DFT results

Crystal; Space group; Case; Theory; Remark; Result; experiment
PbF4; I41/a; -; PBE; -; "density 6.61 g/cm³; energy above competing phases 17 meV/atom; cohesive energy 3.33 eV/atom"; "PbF4 (I4/mmm): cohesive energy = 3.02 eV per atom (heats of formation); PbF4 (tetragonal, I4/mmm): density = 6.7 g/cm³ (298 K)"
Ta2Be; I4/mcm; -; PBEsol with the coupling to phonons; -; Sommerfeld coefficient γ 8.89 mJ/(mol K²); -
hexagonal Bi2AuTm3Nd3; P-62m; -; r2SCAN; 4f moments left out; net moment 0.55 μB per atom; -
tetragonal PtBa5Na3; I4mm; -; r2SCAN; -; "density 3.46 g/cm³; energy above competing phases 21 meV/atom; cohesive energy 2.37 eV/atom; states at Fermi level 0.52 per eV per atom"; -
tetragonal Nb2CaO6; P4_2/mnm; -2.4% equibiaxial strain in (001); r2SCAN; -; strain normal to the (001) plane 1.604 %; -
LiAsSe2; Cm; -; PBEsol; -; net moment 0.00 μB per atom; -
tetragonal MnBiO3; P4mm; -; r2SCAN+rVV10; -; "density 8.59 g/cm³; cohesive energy 4.60 eV/atom; states at Fermi level 0.13 per eV per atom"; MnBiO3 (perovskite): density = 8.43 g/cm³ (from unit-cell volume)
cubic NaCsSe; P2_13; -; PBE; -; volume 39.4 Å³ per atom; NaCsSe (P4/nmm): volume = 33.56 Å³/atom (diffraction)
hexagonal KSe; P-62m; -; r2SCAN; -; volume 34.8 Å³ per atom; -
trigonal SnAgSc; P31m; indium substitutional on tin (next to 6 Ag and 3 Sc), substituted fraction x = 1/9; r2SCAN+SOC; doubtful: it includes the strain energy of another functional's geometry; substitution energy 0.22 eV; -
trigonal Ag2AuSb; P-3m1; -; PET-MAD-S 1.6 (machine-learned potential); without LO-TO splitting; top optical phonon 148 cm⁻¹; -
cubic ScN; -; -; r2SCAN; -; volume 11.4 Å³ per atom; volume = 11.46 Å³/atom (diffraction)
rhombohedral AuKF6; R-3; -; r2SCAN; -; "density 4.98 g/cm³; energy above competing phases -124 meV/atom; cohesive energy 2.89 eV/atom"; -
O3-CrNaO2; R-3m; double counting: following, kelvin: 600; PBEsol+DMFT at 600 K; -; "magnetic ions' share of the states at the poorer edge of the gap by DMFT, taken as 0 if there is no gap or a wide band sets it 80 %; mean lasting moment of the Cr atoms by DMFT 2.9 μB"; -
rhombohedral AlBN2; R3m; +1.5% equibiaxial strain in (0001); PET-OMat-S (machine-learned potential); -; "energy relative to the unstrained cell 6.287 meV/atom; mean in-plane stress, positive in tension 8.008 GPa"; -
cubic ScCuCs2Br6; Fm-3m; -; r2SCAN; -; energy of formation -1.69 eV per atom; -